{"formula": "nickel pyrovanadate (Ni2V2O7)", "sg": "P21/c", "xc": "HSE", "calculated electronic band gap [eV]": 3.84}
{"formula": "AuSb", "sg": "P63/mmc", "xc": "vdW-DF2", "calculated electronic band gap [eV]": 0.00}
{"formula": "GaAgTi", "sg": "Amm2", "xc": "r²SCAN+SOC", "calculated electronic band gap [eV]": 0.00}
{"formula": "SnVS4", "sg": "P2/m", "xc": "HSE06+D3(BJ)", "remark": "doubtful: the cell isn't fully relaxed", "calculated electronic band gap [eV]": 0.00}
{"formula": "BaPd2O3", "sg": "I41/amd", "xc": "HSE", "calculated electronic band gap [eV]": 2.76}
{"formula": "wurtzite zinc sulfide", "case": "[11-20] axis strained uniaxially by -1.2%", "xc": "GLLB-SC", "calculated electronic band gap [eV]": 3.68, "observed": "unstrained ZnS (2H, P63mc): band gap 3.91 eV (2 K, gap at Gamma)"}
{"formula": "Bi3AlBa3", "sg": "Cmce", "xc": "HSE", "calculated electronic band gap [eV]": 0.76}
{"formula": "Al2AsPSe8", "sg": "P1", "case": "with the lattice vectors of Sc2AsPSe8", "xc": "r²SCAN+D3(BJ)", "calculated electronic band gap [eV]": 0.83}
{"formula": "Nb2SiTe4", "sg": "P21/c", "xc": "rev-vdW-DF2", "calculated electronic band gap [eV]": 0.11, "observed": "band gap 0.3 eV (monoclinic layered, single crystal, 77 K, ARPES)"}
{"formula": "HT-clinoenstatite magnesium metasilicate", "xc": "HSE", "calculated electronic band gap [eV]": 6.58, "observed": "MgSiO3 (enstatite, Pbca): band gap 8.8 eV (300 K, normal-incidence specular reflectance)"}
{"formula": "strontium scandate (SrSc2O4)", "sg": "Cmcm", "xc": "HSE", "calculated electronic band gap [eV]": 4.47}
{"formula": "Zn4O3Se", "sg": "I-42m", "xc": "an optimally tuned hybrid with spin-orbit coupling", "calculated electronic band gap [eV]": 2.69}
{"formula": "GaNiPdPt", "sg": "Pmmm", "xc": "HSE", "calculated electronic band gap [eV]": 0.00}
{"formula": "Al5PdY3", "sg": "P-62m", "xc": "rSCAN", "calculated electronic band gap [eV]": 0.00}
{"formula": "La2LuSbO7", "sg": "Imma", "xc": "HSE", "calculated electronic band gap [eV]": 4.34}
{"formula": "CrCoPt2", "sg": "P4/mmm", "case": "+1.5% biaxial strain in the (001) plane", "xc": "HSE12s", "remark": "doubtful: it relaxed to a cell whose proportions differ from the given one's by over 8%", "calculated electronic band gap [eV]": 0.00}
{"formula": "MgRbTeI", "sg": "P3m1", "xc": "WC", "calculated electronic band gap [eV]": 2.36}
{"formula": "TiCe2LiO6", "sg": "P21/c", "xc": "HSE", "calculated electronic band gap [eV]": 0.34}
{"formula": "ZnSr8Ba2", "sg": "C2/m", "xc": "r²SCAN", "calculated electronic band gap [eV]": 0.00}
{"formula": "Ag2BiTeO6", "sg": "R-3", "xc": "HSE", "calculated electronic band gap [eV]": 0.00}
{"formula": "Ta3Bi7O18", "sg": "P1", "xc": "evGW0", "calculated electronic band gap [eV]": 4.11}
{"formula": "ordered Sc0.5Al0.5N", "sg": "P2/m", "xc": "DFT-LDA", "calculated electronic band gap [eV]": 0.57}
{"formula": "AgAsS2", "sg": "P21", "xc": "HSE", "calculated electronic band gap [eV]": 1.73, "observed": "AgAsS2 (phase not stated): band gap 2.11 eV (295 K, indirect, polarization parallel to crystal axis, indirect absorption edge)"}
{"formula": "AcCsTeSe", "sg": "R3m", "case": "[11-20] axis strained uniaxially by -0.5%", "xc": "HSE", "calculated electronic band gap [eV]": 2.73}
{"formula": "YKS2", "sg": "R-3m", "case": "with the lattice vectors of KLaS2", "xc": "HSE", "calculated electronic band gap [eV]": 3.60, "observed": "YKS2 (R-3m): band gap 4.01 eV (doped, band edge in photoluminescence excitation)"}
{"formula": "Hf3TaGa2", "sg": "Fmm2", "xc": "r²SCAN", "calculated electronic band gap [eV]": 0.00}
{"formula": "Cr2GaRbO8", "sg": "C2/m", "xc": "HSE", "calculated electronic band gap [eV]": 3.76}
{"formula": "Bi2CaO6", "sg": "P-31m", "xc": "HSE", "calculated electronic band gap [eV]": 2.62}
{"formula": "GaPSe4", "sg": "P-42c", "xc": "HSE", "calculated electronic band gap [eV]": 2.32}
{"formula": "CaIn3", "sg": "P63/mmc", "xc": "r²SCAN", "calculated electronic band gap [eV]": 0.00}
{"formula": "zinc blende boron arsenide", "case": "+1.8% [110]/[001] shear strain", "xc": "M05-2X", "calculated electronic band gap [eV]": 3.85, "observed": "unstrained BAs (cubic (zinc blende), F-43m): band gap 1.82 eV (single crystal, 300 K, UV-visible absorption)"}
{"formula": "LaSbO3", "sg": "R3m", "xc": "HSE", "calculated electronic band gap [eV]": 4.77}